Simulation summary

Calculations on cubic perovskite cesium cadmium bromide (Pm-3m) with PW91 (remark: doubtful) yield a hole effective mass mh* harmonically averaged over directions of 1.206 m0.

Calculations on ordered Mg0.5Zn0.5Te (P-4m2) with DFT-PBE yield a hole effective mass mh* harmonically averaged over directions of 0.293 m0.

With DFT-PBEsol, we obtain for hexagonal lanthanum oxide (P-3m1) (remark: doubtful) a hole effective mass mh* harmonically averaged over directions of 1.879 m0.

With DFT-PBEsol, we obtain for AlSb (aluminum antimonide) (F-43m) (strained +5.4% in shear between [001] and [110]) a hole effective mass mh* harmonically averaged over directions of 0.176 m0, a Voigt–Reuss–Hill shear modulus of 29.09 GPa, an E_VRH of 73.85 GPa, a total energy per atom referenced to zero strain of 9.888 meV atom⁻¹ and a shearing stress (τ) of 2.012 GPa. When unstrained AlSb (F-43m) is measured, the hole mass is 0.4 m_e, the shear modulus is 31.9 GPa and the Young's modulus is 83 GPa (polycrystal, 298 K).

With SCAN, we obtain for ordered Hg0.5Zn0.5S (Cm) ([010] axis strained by +3%, remaining dimensions unchanged) a hole effective mass mh* harmonically averaged over directions of 0.309 m0.

With mBJ, we obtain for rutile tin dioxide a hole effective mass mh* harmonically averaged over directions of 1.915 m0.

Calculations on Ga7PAs6 (R3m) (-3.6% (0001) biaxial strain, out-of-plane dimension fixed) with DFT-PBE yield a hole effective mass mh* harmonically averaged over directions of 0.116 m0, a total energy per atom referenced to zero strain of 34.22 meV atom⁻¹ and a ⟨σ∥⟩ (tension positive) of -6.931 GPa.

Calculations on spinel HgAl2S4 with PBEsol+D3 yield a hole effective mass mh* harmonically averaged over directions of 0.287 m0.

With LDA (VWN), we obtain for 2H-tin disulfide a hole effective mass mh* harmonically averaged over directions of 0.617 m0.

Calculations on MgZn2O3 (I-4m2) ([001] axis strained by +4.5%, remaining dimensions unchanged) with PBE+D3(BJ) yield a hole effective mass mh* harmonically averaged over directions of 0.665 m0.

With LDA (VWN), we obtain for ScAl2N3 (P3m1) a hole effective mass mh* harmonically averaged over directions of 1.724 m0.

With PBE+D3(BJ), we obtain for antimonselite (antimony selenide) (+1% biaxial strain parallel to (100)) a hole effective mass mh* harmonically averaged over directions of 0.442 m0, a total energy per atom referenced to zero strain of 1.282 meV atom⁻¹ and a ⟨σ∥⟩ (tension positive) of 0.795 GPa.